DFT results

At the PET-OMAD-S (machine-learned potential) level, YGaN<sub>2</sub> (P3m1) shows an elastic stiffness coefficient c<sub>44</sub> of 31.66 GPa, a polycrystalline Poisson's ratio ν (Hill average) of 0.375, a polycrystalline longitudinal elastic wave velocity v<sub>l</sub> of 5.803 km s⁻¹, a v<sub>t</sub> (polycrystal) of 2.597 km s⁻¹ and a Debye temperature derived from elastic moduli of 356.6 K. According to r2SCAN, EuRu<sub>2</sub>P<sub>2</sub> (I4/mmm) has a heat of formation of -1.08 eV/atom. At the HSE06@PBE level, GaAl<sub>2</sub>As<sub>3</sub> (P3m1) shows a calculated direct band gap of 1.870 eV. At the r2SCAN+rVV10 level, ordered Ba<sub>0.5</sub>Sr<sub>0.5</sub>HfO<sub>3</sub> (P4<sub>2</sub>/mcm) shows a magnetic moment per atom of 0.00 μB/atom. At the PBEsol level, rock-salt ZnS (Fm-3m) (remark: doubtful) shows a density of states within about 0.2 eV of the Fermi energy of 0.135 states/eV per atom. According to PBEsol, Sr<sub>2</sub>TiMnO<sub>6</sub> (P4/mmm) (+1.2% uniaxial deformation along [110]) (remark: not the ground state) has a largest atomic spin magnetic moment of 2.322 μB, an E<sub>strained</sub> − E<sub>unstrained</sub> of 1.388 meV per atom and a σ (uniaxial, tension positive) of 3.368 GPa. At the r2SCAN level, NaHoTi<sub>2</sub>O<sub>6</sub> (Pm) shows a maximum electromechanical coupling coefficient k_t² of 32.6 %, a d<sub>33</sub>,max of 48.5 pC/N, a maximum longitudinal piezoelectric stress coefficient of 7.76 C m⁻², a largest thin-film transverse piezoelectric coefficient e31,f of 4.63 C m⁻², a maximum longitudinal piezoelectric voltage coefficient of 50.6 mV m/N and a maximum energy harvesting figure of merit e<sub>31</sub>,f²/ε of 25.0 GPa. According to r2SCAN, NiCuSn (P3m1) has a density of states within about 0.2 eV of the Fermi energy of 0.528 states/eV per atom, an average band velocity magnitude at E<sub>F</sub> of 6.053 10⁵ m/s, a direction-averaged Drude plasma frequency of 6.474 eV, a Drude ħω_p (ab-plane component) of 6.489 eV, a c-axis Drude plasma frequency of 6.444 eV and a (ρλ)_avg over directions of 8.442 10⁻¹⁶ Ω m². In experiments on CaSO4 (anhydrite, Cmcm), the formation enthalpy is -342.4 kcal/mol (298 K). At the r2SCAN level, calcium sulfate (CaSO<sub>4</sub>) (P3<sub>1</sub>21) (spin-paired calculation) shows a heat of formation of -2.35 eV/atom. Measurements on Ir3Si (I4/mcm) find a density of 18.52 g/cm³ (SeTl type). According to r2SCAN, Ir<sub>3</sub>Si (I4/mcm) has a ρ of 18.31 g/cm^3, an atomisation energy per atom of 6.91 eV/atom and an electronic DOS g(E<sub>F</sub>) of 0.578 per eV per atom. At the r2SCAN level, Li<sub>4</sub>NiPtSb<sub>2</sub> (I-42d) shows a magnetic moment per atom of 0.00 μB/atom. As measured, Cs2O (R-3m) has a surface electron affinity of 0.6 eV. At the r2SCAN level, the (11-20) surface plane of cesium oxide (Cs<sub>2</sub>O) (R-3m) (t<sub>film</sub> = 10.7 Å) shows a surface electron affinity of 1.21 eV. At the PBEsol level, CsCl-type RuSi (Pm-3m) shows a density of states within about 0.4 eV of the Fermi energy of 0.141 states/eV per atom, a direction-averaged Drude plasma frequency of 5.716 eV and a (ρλ)_avg over directions of 17.29 10⁻¹⁶ Ω m². Experiment gives unstrained PbTe (Fm-3m) a volume of 33.36 Å³/atom (120 K, diffraction). According to PBEsol, rock-salt lead telluride (+1.5% biaxial strain parallel to (001)) has a V/N of 34.4 Å³ per atom. At the LDA level, fluorite-type barium fluoride shows a conduction-band effective mass of 0.48 mₑ. Measurements on WSb2O6 (P-1) find a band gap of 2.38 eV (nanostructure, UV-vis absorption edge of a suspension). According to HSE06, WSb<sub>2</sub>O<sub>6</sub> (P2<sub>1</sub>) has a calculated energy band gap of 2.71 eV.